DFT results

* Ba2P7I (#11): r2SCAN meta-GGA density 3.77 g/cm³, energy above competing phases -27 meV/atom, cohesive energy 3.78 eV/atom
* pseudobrookite-type Ga2TiO5, (011) face, terminated by half a plane of O over GaTiO, from the bulk band edges: r2SCAN meta-GGA surface ionization energy 7.33 eV
* SiAsSe (Pnna), holes: HSE06 + spin-orbit coupling highest power factor over relaxation time (300 K) 14 ×10¹⁰ W/(m K² s), highest power factor over relaxation time (600 K) 20 ×10¹⁰ W/(m K² s), highest power factor over relaxation time (900 K) 22 ×10¹⁰ W/(m K² s)
* Na5PaS5 (#12), temperature: 300 K: r2SCAN meta-GGA lattice thermal conductivity within one 100 nm grain (a) 1.6 W/(m K), lattice thermal conductivity within one 100 nm grain (b) 3.3 W/(m K), lattice thermal conductivity within one 100 nm grain (c) 1.6 W/(m K)
* YScO3 (#194): r2SCAN meta-GGA hole mass (in the ab plane) 1.7 m_e, hole mass (along c) 1.1 m_e
* ReSi3/amorphous ZrO2: r²SCAN with HSE06 band edges (remark: a learned potential made the glass; doubtful) hole barrier 4.078 eV
* CsIr5S8 (#12): r2SCAN meta-GGA shear modulus 40 GPa, Young's modulus 103 GPa
* LiAuAs2 (#12), constrained to the LiAuP2 lattice: DFT (PBEsol) density of states within about 0.2 eV of the Fermi level 0.142 states/eV per atom, mean Fermi velocity 5.627 10⁵ m/s
* LuCu6N8 (#225), constrained to the LuCu6O8 lattice: SevenNet-l3i5 (machine-learned potential) shear modulus (Hill average) 12.78 GPa, Young's modulus (Hill average) 37.23 GPa, elastic constant C11 149.3 GPa, elastic constant C12 139.3 GPa, elastic constant C44 23.41 GPa, Poisson's ratio (Hill average) 0.457
* Sc3HfZn4 (#123): r2SCAN meta-GGA elastic constant (C11) 126 GPa, elastic constant (C12) 75.6 GPa, elastic constant (C13) 73.3 GPa, elastic constant (C33) 127 GPa, elastic constant (C44) 79.3 GPa, elastic constant (C66) 78.8 GPa
* FeBr2 (C2/m): r²SCAN+U+rVV10 and HSE06 static dielectric constant 6.9
* Sr2CrRuO6 (#12): r²SCAN+U field gradient Vzz (Sr) -1.28 ×10²¹ V/m², field gradient's asymmetry (Sr) 0.53, quadrupole coupling size (Sr) 9.42 MHz, highest NQR line (Sr) 1.53 MHz, field gradient Vzz (Cr) -0.21 ×10²¹ V/m², field gradient's asymmetry (Cr) 0.74
* Zr2AsP (R3m): DFT (PBEsol) elastic constant C13 103.5 GPa, elastic constant C33 238.1 GPa, elastic constant C44 119.0 GPa, Drude plasma energy (mean over directions) 1.636 eV, Drude plasma energy (in the basal plane) 1.823 eV, resistivity times mean free path, ρλ (mean over directions) 63.68 10⁻¹⁶ Ω m²
* Mg6Au5As (#71): r2SCAN meta-GGA nearest neighbours (Mg–Au) 2.77 Å, nearest neighbours (Mg–As) 2.84 Å
* chalcopyrite CdSiAs2: r²SCAN + spin-orbit coupling undoped Seebeck coefficient (a, 600 K) -604 μV/K, undoped Seebeck coefficient (a, 900 K) -412 μV/K, undoped Seebeck coefficient (c, 600 K) -527 μV/K, undoped Seebeck coefficient (c, 900 K) -388 μV/K
* AgGaSiO4 (R3c): DFT (PBEsol) largest longitudinal piezoelectric stress coefficient 0.44 C/m², largest longitudinal piezoelectric strain coefficient 6.1 pC/N, largest longitudinal piezoelectric voltage coefficient 140.3 mV m/N, largest piezoelectric shear coefficient 10.4 pC/N, hydrostatic piezoelectric coefficient 1.7 pC/N, largest coupling of a longitudinal thickness vibration 4.0 %
* EuZn2As2 (P-3m1): r2SCAN meta-GGA net magnetic moment 1.40 μB/atom; vs measured: saturation moment per atom = 1.4 μB (trigonal, single crystal, 2 K, VSM magnetization)
* In2AlSb3 (#119), (116) face, terminated by In2AlSb3 over In2AlSb3: r²SCAN+rVV10 tensile surface stress averaged over directions 0.5 N/m
* LaYCuZn (#99): r2SCAN meta-GGA plasma frequency 3.99 eV, rms Fermi velocity 4.52 ×10⁵ m/s, resistivity times mean free path 15.0 ×10⁻¹⁶ Ω m², lowest plasma frequency 3.62 eV, highest plasma frequency 4.16 eV, resistivity times mean free path along best axis 13.7 ×10⁻¹⁶ Ω m²
* Na2Ni(PO4)F (#14): r²SCAN+U mean Bader basin volume (Na) 8.2 Å³, mean Bader basin volume (Ni) 9.1 Å³, mean Bader basin volume (P) 2.8 Å³, mean Bader basin volume (O) 15.6 Å³, mean Bader basin volume (F) 11.8 Å³
* Zr3PdPt2InAl2 (#38): r2SCAN meta-GGA quadrupole coupling size (In) 99.3 MHz, highest NQR line (In) 15.3 MHz, field gradient Vzz (Al) 0.66 ×10²¹ V/m², field gradient's asymmetry (Al) 0.86, quadrupole coupling size (Al) 2.33 MHz, highest NQR line (Al) 0.631 MHz
* Mo2PtC (#164): r2SCAN meta-GGA electrons per atom (filled shells, Mo 4d) 5.1, band centre from the Fermi level (filled shells, Mo 4d) -3.63 eV, electrons per atom (filled shells, Pt 5d) 8.8, band centre from the Fermi level (filled shells, Pt 5d) -3.96 eV, electrons per atom (filled shells, C 2p) 3.1, band centre from the Fermi level (filled shells, C 2p) -5.60 eV
* (NH4)2PO3F (#33): r²SCAN+rVV10 mean Bader basin volume (N) 16.8 Å³, mean Bader basin volume (H) 2.5 Å³, mean Bader basin volume (P) 3.0 Å³, mean Bader basin volume (O) 18.3 Å³, mean Bader basin volume (F) 16.4 Å³
* TlNpWO6 (#8): r²SCAN+U energy above hull 67 meV/atom, density 7.47 g/cm³
* Cd2BeO3 (Cmc21), electrons: HSE06 + spin-orbit coupling highest power factor over relaxation time (300 K) 2.2 ×10¹⁰ W/(m K² s), highest power factor over relaxation time (600 K) 6.1 ×10¹⁰ W/(m K² s), highest power factor over relaxation time (900 K) 11 ×10¹⁰ W/(m K² s)
* Y4Hf3ZrP4 (C2/m): r2SCAN meta-GGA (remark: without LO-TO splitting) highest zone-center phonon frequency 276 cm-1
* RbAu(110) (Pm-3m) with a HfIr3(110) (Pm-3m) overlayer: r²SCAN+rVV10 shortest distance across 2.65 Å, interface dipole 2.28 eV
* Na3Bi2InS6 (#12): r2SCAN meta-GGA mean Bader basin volume (Na) 9.5 Å³, mean Bader basin volume (Bi) 21.5 Å³, mean Bader basin volume (In) 15.4 Å³, mean Bader basin volume (S) 31.5 Å³
* LiMnBr4 (#10): r²SCAN+U+rVV10 states at the Fermi level per eV per atom of its element (Mn 3d) 0.19, states at the Fermi level per eV per atom of its element (Br 4p) 0.19
* Li3Cu3In6Sn2S14 (#1): r²SCAN+rVV10, an upper bound depth of the polar well 6.5 meV per atom
* Sc3Mg2Cu3 (#71): r2SCAN meta-GGA elastic constant (C11) 112 GPa, elastic constant (C12) 49.0 GPa, elastic constant (C13) 60.0 GPa, elastic constant (C22) 145 GPa, elastic constant (C23) 35.3 GPa, elastic constant (C33) 109 GPa
* amorphous HfAl2O5, O vacancy: HSE06 hybrid DFT (remark: this method missed its lab check; a learned potential made the glass; only 4 of 12 sites gave a value) standard deviation over sites of the vertical level above valence band (charge 0 to -1) 0.05 eV